Calculations on Sn2Mg6Ge [#164] with r2SCAN yield a volume per atom of 24.3 Å³ per atom. Calculations on Ge2Si3C7 [#38] (external pressure of 3 GPa) with rev-vdW-DF2 yield a volume per atom of 12.5 Å³ per atom. With PBEsol, we obtain for InCuSe2 [#65] (P2/m chemical order, 67% hetero-pairs) a volume per atom of 20.8 Å³ per atom. As measured, InCuSe2 (I-42d) has a volume of 24.26 Å³/atom (diffraction). Calculations on CoZnLa2O6 [#148] with r²SCAN+U yield a volume per atom of 11.6 Å³ per atom. Calculations on Hg7Cu [Fmmm] with r²SCAN+D3(BJ)-ATM yield a volume per atom of 22.4 Å³ per atom. Calculations on IrInO4 [#14] with r²SCANh yield a volume per atom of 11.7 Å³ per atom. With HSE06, we obtain for GdSc2ZnN [P4/mmm] a volume per atom of 18.9 Å³ per atom. Calculations on HfNiGa [P-62m] with r2SCAN yield a volume per atom of 15.1 Å³ per atom. Calculations on CoMn3B4 [#6] with r2SCAN yield a volume per atom of 8.2 Å³ per atom. Calculations on Pt5Ir [#12] (external pressure of 16 GPa) with MACE-MPA-0 (machine-learned potential) yield a volume per atom of 14.6 Å³ per atom. With optPBE-vdW, we obtain for AuCuO2 [R-3m] a volume per atom of 14.9 Å³ per atom. Calculations on Rh2Mo [#63] with LDA yield a volume per atom of 13.7 Å³ per atom. With HSE06, we obtain for ordered Ga0.5Al0.5BSb2 [#25] (+2% isotropic strain within the (001) plane) a volume per atom of 23.8 Å³ per atom. With r2SCAN, we obtain for ordered Hf0.25Ti0.75Fe [#123] a volume per atom of 13.3 Å³ per atom. With r²SCAN+rVV10, we obtain for AuGeTe [#31] a volume per atom of 25.6 Å³ per atom. Calculations on Ca11PbO12 [P-3m1] with HSE06 yield a volume per atom of 14.2 Å³ per atom.